[DFT-LDA] monoclinic Br4 Cl2 Rb2 Ti1 (C2/m, #12): calculated band gap Eg = 1.51 eV
[DD-r2SCANH] NaMgSbI6 (P312): calculated band gap Eg = 3.38 eV
[rVV10] rhombohedral Te1 Zn1 (R-3m, #166), 2D sheet, 1-layer: calculated band gap Eg = 0.70 eV; vs measured: bulk Te1 Zn1 (cubic, F-43m): band gap 2.26 eV (300 K)
[an optimally tuned hybrid with spin-orbit coupling] tetragonal Bi1 O6 Sc1 Sn1 (P42nm, #102): calculated band gap Eg = 2.84 eV
[HSE06@PBE] tetragonal Al2 Ba1 O6 Zr1 (P4/mmm, #123), P = 20 GPa: calculated band gap Eg = 3.66 eV
[r2SCAN meta-GGA] monoclinic Au1 Ga5 (C2/m, #12): calculated band gap Eg = 0.00 eV
[DD-r2SCANH+SOC] monoclinic Al1 Ga3 S2 Se4 (Cm, #8): calculated band gap Eg = 3.46 eV
[DFT (PBEsol)] cubic Co1 Hf1 Ru1 Sc1 (F-43m, #216), (110) surface, 6.7-Å-thick slab: calculated band gap Eg = 0.00 eV
[GFN1-xTB (tight binding)] hexagonal Nb1 S2 (P63/mmc, #194), input structure in space group P63/mmc (remark: doubtful: it relaxed to a cell whose proportions differ from the given one's by over 8%): calculated band gap Eg = 0.00 eV; vs measured: Nb1 S2 (phase not stated): band gap 0 eV (a metal, no gap)
[AM05] C54 RuAl2 (remark: doubtful: the gap is so narrow that the bands may be crossed or inverted): calculated band gap Eg = 0.07 eV; vs measured: band gap 0.3 eV (polycrystal, 95% dense, Arrhenius fit of resistivity above 500 K)
[PBE0] tetragonal B1 Hg2 Li1 Se4 (I-4, #82), (001)-plane biaxial strain: -1.5%: calculated band gap Eg = 2.37 eV
[LAK] chalcopyrite CdGeAs2: calculated band gap Eg = 0.13 eV; vs measured: band gap 0.57 eV
[r2SCAN meta-GGA] tetragonal N1 Sn2 Ti4 (I4/mmm, #139): calculated band gap Eg = 0.00 eV
[r2SCAN+D3(BJ)] monoclinic B2 Ba1 Bi2 S8 Sr1 (Cm, #8): calculated band gap Eg = 2.20 eV
[r2SCAN meta-GGA] monoclinic Mo2 O8 Zr1 (C2/m, #12), [001] axis strained uniaxially by -0.8%: calculated band gap Eg = 3.32 eV
[HSE06+D3] cubic Au1 Rb1 (F-43m, #216): calculated band gap Eg = 3.37 eV